crystal & space group & method & result & experiment \\
\hline
Ni2BiYO6 & R3, no. 146 & HSE06 hybrid DFT & calculated minimum vertical gap between the valence and conduction bands 2.38 eV; calculated band gap in the presence of spin-orbit coupling 2.27 eV & - \\
chalcopyrite GaCuS2 & I-42d, no. 122 & MS2 & calculated minimum vertical gap between the valence and conduction bands 1.05 eV & band gap 2.4 eV \\
GaCuCs4Po4 & I222, no. 23 & HSE06 hybrid DFT & calculated minimum vertical gap between the valence and conduction bands 1.77 eV & - \\
C5H13N3O3 & P-1, no. 2 & r2SCAN+rVV10 & calculated minimum vertical gap between the valence and conduction bands 4.22 eV & - \\
Rb2GeSe3 & C2/m, no. 12 & HSE06 hybrid DFT & calculated minimum vertical gap between the valence and conduction bands 2.56 eV; calculated band gap in the presence of spin-orbit coupling 2.44 eV & - \\
TaYON2 & Pnma, no. 62 & r2SCAN meta-GGA & calculated minimum vertical gap between the valence and conduction bands 1.46 eV; calculated band gap in the presence of spin-orbit coupling 1.30 eV & TaYON2 (alloy, Pnma): band gap 2.1 eV (diffuse reflectance) \\
NbBi4O8Br & Pbcn, no. 60 & HSE06 hybrid DFT & calculated minimum vertical gap between the valence and conduction bands 2.85 eV; calculated band gap in the presence of spin-orbit coupling 2.53 eV; calculated SOC-corrected minimum direct gap 2.64 eV & - \\
Bi2Si3O9 & P6_3/m, no. 176 & HSE06 hybrid DFT & calculated minimum vertical gap between the valence and conduction bands 5.27 eV; calculated band gap in the presence of spin-orbit coupling 4.97 eV; mass density 5.45 g/cm3; decomposition energy ΔEd (compound minus competing phases) 6 meV atom⁻¹ & - \\
PuLaRb2O6 & Fm-3m, no. 225 & r2SCAN+U & calculated minimum vertical gap between the valence and conduction bands 2.22 eV; calculated band gap in the presence of spin-orbit coupling 1.70 eV & - \\
Cs2HgUCl6 & P21/m & r2SCAN+rVV10 & calculated minimum vertical gap between the valence and conduction bands 1.13 eV; calculated band gap in the presence of spin-orbit coupling 0.89 eV & - \\
SrBaSiO4 & P2_1/m, no. 11 & HSE06 hybrid DFT & calculated minimum vertical gap between the valence and conduction bands 6.57 eV & - \\
CrLi2KH6 & Pnnm, no. 58 & HSE06 hybrid DFT & calculated minimum vertical gap between the valence and conduction bands 3.94 eV & - \\
As2O3 & P2_1, no. 4 & HSE06 hybrid DFT & calculated minimum vertical gap between the valence and conduction bands 4.42 eV; calculated band gap in the presence of spin-orbit coupling 4.28 eV & As2O3 (monoclinic, P21/c): band gap 4.0 eV \\
Cs2NpI2Br4 & I4/mmm & HSE06 hybrid DFT & calculated minimum vertical gap between the valence and conduction bands 2.67 eV & - \\
TeO3 & R-3c, no. 167 & HSE06 hybrid DFT & calculated minimum vertical gap between the valence and conduction bands 3.05 eV & - \\
ZnIn2SnAs4 & I-42m & HSE06+D3 & calculated minimum vertical gap between the valence and conduction bands 0.72 eV; calculated band gap in the presence of spin-orbit coupling 0.60 eV; mass density 5.73 g/cm3; decomposition energy ΔEd (compound minus competing phases) 6 meV atom⁻¹ & - \\